First-principles data

r2SCAN+rVV10 run on Ti2SnS3Se3 in P3m1 finished: cell volume per atom = 22.1 A^3/atom
HISS run on NaCl-type gallium mononitride, +3% biaxial strain in the (110) plane finished: cell volume per atom = 9.6 A^3/atom; vs experimental value: unstrained GaN (P63mc): volume = 11.52 Å³/atom (diffraction)
r2SCAN meta-GGA run on HgZn5S3Se3 in #156 finished: cell volume per atom = 22.2 A^3/atom
r2SCAN+rVV10 run on Ca2PtInGaAs3 in P-3m1 finished: cell volume per atom = 23.6 A^3/atom
r2SCAN meta-GGA run on Zr3Pd2N in #65 finished: cell volume per atom = 16.6 A^3/atom
r2SCAN meta-GGA run on TlBiHf2(BO3)4 in #148 finished: cell volume per atom = 12.8 A^3/atom
HSE06 hybrid DFT run on Ba2AlSi2O7Cl in #100 finished: cell volume per atom = 14.7 A^3/atom
HSE03+SOC run on TiMo3C2P2 in P3m1 finished: cell volume per atom = 12.3 A^3/atom
r2SCAN+D3(BJ) run on C9H11ClN2O in #2 finished: cell volume per atom = 9.7 A^3/atom; vs experimental value: volume = 10.41 Å³/atom (293 K, diffraction)
PET-OMat-S (machine-learned potential) run on tetragonal yttrium orthoniobate finished: cell volume per atom = 12.8 A^3/atom; vs experimental value: YNbO4 (C2/c): volume = 12.36 Å³/atom (diffraction)
r2SCAN meta-GGA run on Ca3Mg4Rh4 in #71 finished: cell volume per atom = 20.4 A^3/atom
r2SCAN meta-GGA run on CaGaAlSiN4 in #144 finished: cell volume per atom = 11.4 A^3/atom